First-principles data

Crystal  Space group  Case  Method  Remark  Result  experimental value
K2YSbTe4  No. 10  -  r2SCAN + SOC  -  valence spin splitting 0.00 meV; valence spin splitting coefficient α 0.00 eV Å; conduction spin splitting 0.00 meV; conduction spin splitting coefficient α 0.00 eV Å  -
Ce6PuO12  R-3  -  r2SCAN+U  -  electrons per atom (filled shells, Ce 5d) 1.3; band centre from the Fermi level (filled shells, Ce 5d) -4.48 eV; electrons per atom (filled shells, Ce 4f) 1.1; electrons per atom (filled shells, Pu 6d) 1.4; band centre from the Fermi level (filled shells, Pu 6d) -4.75 eV  -
LiAlI4  I-4  -  r2SCAN shifted to the HSE06 gap + SOC  -  refractive index at long wavelengths 1.92; electronic permittivity 3.70; refractive index at 589 nm 1.98; birefringence at long wavelengths 0.001; birefringence at 589 nm 0.000; Abbe number 23  -
rock-salt yttrium monosulfide  -  -  r2SCAN meta-GGA  -  elastic constant C44 26.19 GPa; Poisson's ratio (Hill average) 0.294; longitudinal speed of sound in a polycrystal 5.864 km/s; transverse speed of sound in a polycrystal 3.167 km/s; elastic Debye temperature 380.8 K  C44 30 GPa, Poisson's ratio 0.284 (NaCl type, polycrystal), longitudinal speed of sound 5794 m/s (NaCl type, polycrystal), transverse speed of sound 3.18 km/s (from the elastic constants, on a single crystal), Debye temperature 358 K (single crystal, calorimetric, low-temperature specific heat)
P63mc AlN(0001)A on P63/mmc Zr2N2S(0001)  -  -  r2SCAN+rVV10  -  work of separation 3.23 J/m²; shortest distance across 1.86 Å; interface dipole -1.65 eV  -
Li4SrAs2  R-3m  (11-20) surface, 10.9 Å film  SCAN  -  surface electron affinity 2.68 eV  -
Sr2MgBiP  No. 36  p-type carriers  r2SCAN + SOC  The undoped crystal's own electrons and holes change the coefficient by 10 μV/K or more up to 10¹⁸ per cm³ at 900 K, and the second set's often at heavier doping and lower temperature too. Those values hang on the gap, and on giving electrons and holes the same relaxation time. r2SCAN usually makes a gap too narrow. HSE06 gives these bands a gap of 0.95 eV  highest power factor over relaxation time (with a coefficient of at least 100 microvolt per K, 300 K) 2.3 ×10¹⁰ W/(m K² s); highest power factor over relaxation time (with a coefficient of at least 100 microvolt per K, 600 K) 10 ×10¹⁰ W/(m K² s)  -
Hf3CoRu2  No. 123  -  r2SCAN + SOC  -  orbital moments (spins along c, Co) 0.068 μB; orbital moments (spins along c, Ru) -0.001 μB; orbital moments (spins along a, Co) 0.064 μB; orbital moments (spins along a, Ru) 0.005 μB  -
La6MnSn2S14  No. 143  -  r2SCAN meta-GGA  -  isochoric specific heat at 298 K 0.338 J/(g K)  -
Sb2TeBr  R-3m  -  HSE06 hybrid DFT  without spin-orbit coupling  calculated band gap 0.28 eV  -
NH4Sm(C2O4)(SO4)·H2O  P21/c  -  r2SCAN+rVV10  -  quadrupole coupling size (S) 1.86 MHz; highest NQR line (S) 1.04 MHz  -
zinc-blende indium arsenide  -  Mn atom occupying an In lattice site (Mn_In), Mn doping level: 25%  HSE06 hybrid DFT  -  calculated widest gap near the Fermi level 0.295 eV; calculated gap between filled and empty levels 0.000 eV; net spin moment of the cell 4 μB; largest spin moment on one atom 4.225 μB  undoped InAs (zincblende, F-43m): band gap 0.35 eV (298 K, direct)
C11H18O3  No. 4  -  r2SCAN+rVV10 shifted to the HSE06 gap  -  onset of direct absorption at 1 per μm 6.11 eV; calculated onset above band gap 0.44 eV; onset of direct absorption at 10 per μm 6.67 eV; direct absorption at 589 nm 0.00 per μm; efficiency of an ideal solar cell 0.5 μm thick by direct absorption 0.0 %  -
Li6NiF8  Fm-3m  -  r2SCAN+U  -  mean Bader charge (Li) 0.92 e; mean Bader charge (Ni) 1.42 e; mean Bader charge (F) -0.86 e  -
Y2SiI2  No. 164  -  r2SCAN+rVV10  -  field gradient Vzz (Y) 0.166 ×10²¹ V/m²; field gradient's asymmetry (Y) 0.00; field gradient Vzz (Si) -0.012 ×10²¹ V/m²; field gradient's asymmetry (Si) 0.00; field gradient Vzz (I) 1.66 ×10²¹ V/m²; field gradient's asymmetry (I) 0.00  -
InCu4Sn  No. 216  -  r2SCAN meta-GGA  -  formation energy 0.04 eV per atom  -
MgZn5O6  No. 164  -  HSE06 hybrid DFT  -  calculated band gap 3.10 eV  -
C2H2O4·2H2O  P21/c  -  r2SCAN + SOC  -  valence spin splitting 0.00 meV; valence spin splitting coefficient α 0.00 eV Å; conduction spin splitting 0.00 meV; conduction spin splitting coefficient α 0.00 eV Å  -
AgSb2F12 (silver(II) hexafluoroantimonate)  No. 2  -  r2SCAN+D3(BJ)-ATM+SOC  -  density of states within about 0.4 eV of the Fermi level 0.212 states/eV per atom  -
Ga2AlTe3  No. 12  -  r2SCAN+rVV10  -  vibrational free energy (50 K) 27 meV/atom; vibrational free energy (100 K) 21 meV/atom; vibrational free energy (200 K) -3 meV/atom; vibrational free energy (298 K) -38 meV/atom; vibrational free energy (600 K) -189 meV/atom; vibrational free energy (1000 K) -449 meV/atom  -
(NO2)2(S3O10)  No. 9  -  r2SCAN+rVV10  -  formation energy -0.86 eV per atom  -
4Ha-niobium diselenide  -  -  r2SCAN+rVV10  -  magnetisation 0.15 T; spin polarisation at Fermi level -64 %  -
Ba3SrSi8  No. 115  -  r2SCAN meta-GGA  -  density 4.00 g/cm³; cohesive energy 4.16 eV/atom; states at Fermi level 0.348 per eV per atom  -
Y4Hf3ZrAs4  C2/m  -  DFT (PBEsol)  -  elastic Debye temperature 314.2 K  -
Zr2Ni3  No. 64  -  r2SCAN meta-GGA  -  absorption of a small sphere in water (400 to 700 nm) 14 μm²/μm³; absorption of a small sphere in water (700 to 1350 nm) 3.6 μm²/μm³  -
Co4Al2InGe  No. 47  -  r2SCAN+rVV10  -  density of states within about 0.4 eV of the Fermi level 0.401 states/eV per atom; spin polarisation near the Fermi level 14.94 %; largest spin moment on one atom 0.913 μB  -
FeBi2  I4/mcm  (101) surface, 4.4 Å film  PBEsol+DMFT  -  largest lasting moment of a d shell in the paramagnet 2.250 μB; largest instantaneous moment of a d shell 2.551 μB  -
Cs2PbCl6 (cesium hexachloroplumbate(IV))  No. 225  -  GW (G0W0@r2SCAN)  -  calculated least direct gap 3.61 eV; quasiparticle weight at valence top 0.75; quasiparticle weight at conduction bottom 0.80; calculated band gap with spin-orbit coupling 3.58 eV; calculated least direct gap with spin-orbit coupling 3.62 eV  -
TiFe4Si3  P4/mmm  electrons  r2SCAN + SOC  The undoped crystal's own electrons and holes change the coefficient by 10 μV/K or more up to 10²⁰ per cm³ at 300 K, up to 10²¹ at 600 K and up to 10²¹ at 900 K, and the second set's often at heavier doping and lower temperature too. Those values, of which some even have their sign reversed, hang on the gap, and on giving electrons and holes the same relaxation time. HSE06 gives these bands a gap of 1.10 eV  highest power factor over relaxation time (300 K) 42 ×10¹⁰ W/(m K² s); highest power factor over relaxation time (600 K) 62 ×10¹⁰ W/(m K² s); highest power factor over relaxation time (900 K) 32 ×10¹⁰ W/(m K² s)  -
rock-salt lanthanum monotelluride  No. 225  -  r2SCAN+rVV10, from the optical spectrum  -  plasma energy of the free electrons 5.04 eV  -
Nb3O5  No. 9  -  r2SCAN meta-GGA  -  bulk modulus 166 GPa  -
C6H4BrClO  No. 14  -  r2SCAN+rVV10  -  electrons per atom (filled shells, Br 4p) 5.0; band centre from the valence band top (filled shells, Br 4p) -2.54 eV; electrons per atom (filled shells, Cl 3p) 5.0; band centre from the valence band top (filled shells, Cl 3p) -3.27 eV  -